{"formula": "MgPb3Sn2Se6", "sg": "P3m1", "xc": "r²SCAN+SOC", "mean atomic volume [A^3/atom]": 27.2}
{"formula": "WC-type tantalum mononitride", "case": "under biaxial strain of -2.4% in the (10-10) plane", "xc": "r2SCAN", "mean atomic volume [A^3/atom]": 10.4, "experiment": "unstrained TaN (P-6m2): volume = 10.78 Å³/atom (diffraction)"}
{"formula": "YAg2BiS4", "sg": "P2/m, monoclinic", "xc": "r2SCAN", "mean atomic volume [A^3/atom]": 21.9}
{"formula": "antifluorite magnesium silicide", "case": "under biaxial strain of +2% in the (111) plane", "xc": "PBEsol", "mean atomic volume [A^3/atom]": 21.8, "experiment": "unstrained Mg2Si (Fm-3m): volume = 21.34 Å³/atom (diffraction)"}
{"formula": "Sc3In2Ga", "sg": "P4/mmm, tetragonal", "xc": "r2SCAN", "mean atomic volume [A^3/atom]": 21.0}
{"formula": "NbMnPd6", "sg": "P4/mmm, tetragonal", "xc": "r2SCAN", "mean atomic volume [A^3/atom]": 15.1}
{"formula": "CuAsSe", "sg": "Pnma", "xc": "r2SCAN", "mean atomic volume [A^3/atom]": 21.4, "experiment": "CuAsSe (Pbcn): volume = 21.29 Å³/atom (diffraction)"}
{"formula": "Pt9Cu2Au", "sg": "P4/mmm, tetragonal", "xc": "r2SCAN", "mean atomic volume [A^3/atom]": 14.9}
{"formula": "LaTc2Al2B", "sg": "P4/mmm", "xc": "r2SCAN", "mean atomic volume [A^3/atom]": 17.4}
{"formula": "CaGe", "sg": "Cmcm", "xc": "revTPSS", "mean atomic volume [A^3/atom]": 24.4}
{"formula": "NbSn2S2Se4", "sg": "P3m1", "xc": "r²SCAN+D3(BJ)", "mean atomic volume [A^3/atom]": 23.8}
{"formula": "TiNb2S6", "sg": "C2/m", "xc": "r²SCAN+rVV10", "mean atomic volume [A^3/atom]": 19.4}
{"formula": "copper antimony ditelluride", "sg": "R-3m, rhombohedral", "xc": "PBEsol", "mean atomic volume [A^3/atom]": 34.7}
{"formula": "LiVO2", "sg": "P63/mmc, hexagonal", "xc": "PET-OMAD-S (machine-learned potential)", "mean atomic volume [A^3/atom]": 8.0}
{"formula": "Mg3RhGa2", "sg": "Immm, orthorhombic", "case": "+1% uniaxial strain parallel to [100]", "xc": "PBEsol", "mean atomic volume [A^3/atom]": 17.8}
{"formula": "V5Ni", "sg": "Cmmm", "case": "at 6 GPa", "xc": "N12", "mean atomic volume [A^3/atom]": 12.1}